* Au3Sn2 [R-3m]: r²SCAN+rVV10 heat of formation -0.06 eV per atom
* AgAsSr4 [P2/m]: rVV10 heat of formation -0.49 eV per atom
* CrF6Rb [R-3]: hybrid DFT (HSE06) (remark: doubtful) heat of formation -2.48 eV per atom
* Ba4Cu2O9Sm2 [P-4n2]: r²SCAN+U heat of formation -2.72 eV per atom
* Cs2PdSe8 [I41/acd]: vdW-DF3-opt2 heat of formation -0.48 eV per atom
* Cs2Pd3S4 [Fmmm]: DFT (r2SCAN) heat of formation -0.92 eV per atom
* Al4BaSe7 [Pc]: DFT (PBEsol) heat of formation -1.07 eV per atom
* Cr3Rh13 [Amm2]: DFT (r2SCAN) heat of formation -0.09 eV per atom
* BaAl2O4 [C2]: SevenNet-0+D3(BJ) (machine-learned potential) heat of formation -3.15 eV per atom; vs experiment: BaAl2O4 (P63): formation enthalpy -2324 kJ/mol (298 K, Kubaschewski's thermochemical tables)
* Ba2BiO6Sc [Fm-3m]: LAK heat of formation -2.70 eV per atom
* AgBaCdGaPo4 [I-4]: HSE06+D3 heat of formation -0.56 eV per atom
* AuGeV2 [Pmmn]: DFT (r2SCAN) heat of formation -0.28 eV per atom
* Ba2Sr [Cm]: DFT (r2SCAN) heat of formation -0.05 eV per atom
* Mn2O9P2Ra [C2]: r²SCAN+U heat of formation -2.55 eV per atom
* BaSi2 [P63/mmc]: AM05 (remark: doubtful: it includes the strain energy of another functional's geometry) heat of formation -0.46 eV per atom; vs experiment: BaSi2 (Pnma): formation enthalpy -36.6 kcal/mol (298 K)
* Pd2AgB [R-3m]: DFT (r2SCAN) heat of formation -0.15 eV per atom
* Ca5Rh3 [P63/mcm]: DFT (r2SCAN) heat of formation -0.30 eV per atom
* KLaO4Si [Pnma]: DFT (r2SCAN) heat of formation -3.19 eV per atom
* Ba3Al2GeSi [C2/c]: DFT (r2SCAN) heat of formation -0.52 eV per atom
* triphylite (FeLiO4P): DFT (PBE) heat of formation -1.93 eV per atom; vs experiment: formation enthalpy -1616 kJ/mol (high-temperature drop calorimetry)
* Mn3Ru [P4/mmm]: DFT (r2SCAN) heat of formation -0.15 eV per atom
* GaO6V2 [Cm]: r²SCAN+U heat of formation -2.25 eV per atom
* 1T-Te2Zr: optB86b-vdW heat of formation -0.90 eV per atom; vs experiment: formation enthalpy -294.1 kJ/mol (powder, 298.15 K, fluorine combustion calorimetry)
* Cl8CsH2Pa [P-1]: r²SCAN+rVV10 heat of formation -1.75 eV per atom
* Ba3Zn2 [P4/mbm]: DFT (r2SCAN) heat of formation -0.12 eV per atom
* Cu5Ni4Pd4 [I4/m]: DFT (r2SCAN) heat of formation -0.02 eV per atom
* Cd2Zn3Se4Te [Imm2]: DFT (r2SCAN) heat of formation -0.74 eV per atom
* Cl4LiU [I41/a]: r²SCAN+U heat of formation -2.21 eV per atom
* F4O2Rb2S [I4/mmm]: DFT-LDA heat of formation -2.23 eV per atom
* NaMg3ZnPAs2 [Pmm2]: PET-OMat-S+D3(BJ) (machine-learned potential) heat of formation -0.47 eV per atom
* YIrPO [P4/nmm]: hybrid DFT (HSE06) (remark: doubtful: it includes the strain energy of another functional's geometry) heat of formation -2.13 eV per atom
* As2MoSi2Ta [P4mm]: r²SCAN+SOC heat of formation -0.41 eV per atom